formula	space group	system	method	remark	result	lab value
Hf3Sn2S8	C2/m	-	r2SCAN	-	shortest Hf–S bond length 2.50 angstrom; shortest Sn–S bond length 2.66 angstrom	-
Gd2S3-type scandium oxide	Pnma	-	r2SCAN	-	bulk elastic modulus 182 GPa	Sc2O3 (Ia-3): bulk modulus 189 GPa (powder, equation of state)
zinc-blende indium phosphide	-	P-vacancy-assisted migration of P-site S, q=+2	r2SCAN	The guest and the vacancy have formal charges of one sign, so they may repel, and be kept together only by the definition	migration barrier for 3D diffusion 2.31 eV	-
Fr₂TlAuCl₆	Fm-3m	-	r²SCAN+rVV10	-	6s-projected electron count per Tl site in the occupied bands 1.3; barycentre of the filled part of the Tl 6s band referenced to the Fermi energy -5.37 eV; 6p-projected electron count per Tl site in the occupied bands 1.2; 5d-projected electron count per Au site in the occupied bands 9.5; barycentre of the filled part of the Au 5d band referenced to the Fermi energy -3.07 eV; 3p-projected electron count per Cl site in the occupied bands 5.5	-
MgHfPdCu	F-43m	-	r2SCAN	-	volume-normalised absorption cross-section of a small spherical particle in water over 400–700 nm 25 μm²/μm³; volume-normalised absorption cross-section of a small spherical particle in water over 700–1350 nm 6.2 μm²/μm³	-
SnNb2O6	C2/c	-	r2SCAN	-	rate of change of the band gap with pressure -26.1 meV/GPa; calculated change in band gap per unit volumetric strain 2.79 eV; calculated change in the smallest direct energy gap per unit volumetric strain 3.08 eV; bulk modulus (K) 107 GPa	-
Ca₃TeS₂	P-3m1	holes	r²SCAN with spin–orbit coupling	-	thermopower S with 1e+18 carriers/cm³ at 900 K 581 μV/K; thermopower S with 1e+19 carriers/cm³ at 900 K 385 μV/K; thermopower S with 1e+20 carriers/cm³ at 900 K 194 μV/K; thermopower S with 1e+21 carriers/cm³ at 900 K 72 μV/K	-
stannite-type CuZn₂GaSe₄	-	-	r²SCAN shifted to the HSE06 gap	-	real part of the refractive index at 589 nm with the electric field perpendicular to c 2.94; RI at 589 nm (along c) 2.86	-
SrAu₂SiS₃Se	P1	-	PBEsol	-	electron band mass 0.28 m₀	-
Li₂KICl₂	I-42m	-	AM05	doubtful: it includes the strain energy of another functional's geometry	ΔE_f -1.63 eV per atom	-
carbon ditelluride	Pbcn	under biaxial strain of +1.6% in the (001) plane, other dimensions fixed	GW (G0W0 from r²SCAN)	-	calculated E_g 2.56 eV	-
Ag3Zn2F8	C2/m	-	r2SCAN	-	hole effective mass at 9° from the a* axis 2.8 m₀; hole effective mass along b 2.9 m₀; m_h at 9° to [001] 19 m₀	-